Simulation summary

- Sn$_{2}$Si$_{3}$Ge$_{3}$ in Pm, monoclinic, +2% axial strain in the [001] direction: r²SCAN volume 24.7 Å³/atom
- Ga$_{6}$Cu$_{4}$Y in P$\bar{6}$m2, hexagonal: r²SCAN volume 15.5 Å³/atom
- XeF$_{4}$ in P2$_{1}$/c, monoclinic: r2SCAN+rVV10 volume 15.7 Å³/atom
- Ca2CuPtN in P4/mmm: r²SCAN volume 17.6 Å³/atom
- Mg2NbPd2Au in I4/mmm: PET-OMat-S (machine-learned potential) volume 16.6 Å³/atom
- ZnMgO$_{2}$ in C2/m, monoclinic, -3% biaxial strain parallel to (001): PET-MAD-S 1.6 (machine-learned potential) volume 9.1 Å³/atom
- C24H12Cl4N4O2S8 in P-1: rVV10 volume 12.7 Å³/atom; vs measured: volume = 13.26 Å³/atom (293 K, diffraction)
- Ce$_{3}$ON$_{2}$ in Immm, orthorhombic: r²SCAN volume 16.2 Å³/atom
- La4IrSe3 in Cmmm: r2SCAN+rVV10 volume 28.3 Å³/atom
- URb$_{2}$Br$_{6}$ in Fm$\bar{3}$m, cubic: r2SCAN+U volume 37.4 Å³/atom
- NiB$_{4}$ in R$\bar{3}$m, rhombohedral: HSE06 volume 7.2 Å³/atom
- CuPdRhNb in I$\bar{4}$m2, tetragonal: r²SCAN volume 14.4 Å³/atom
- Al$_{2}$Ru$_{2}$LaB in P4/mmm, tetragonal: r²SCAN volume 16.8 Å³/atom; vs measured: volume = 16.73 Å³/atom (295 K, diffraction)
- MgCdS2 in P-4m2: r²SCAN volume 24.0 Å³/atom
- RbBrF$_{6}$ in R$\bar{3}$, rhombohedral: r²SCAN volume 16.0 Å³/atom
- BeCoTa$_{4}$ in I422, tetragonal: r²SCAN volume 15.0 Å³/atom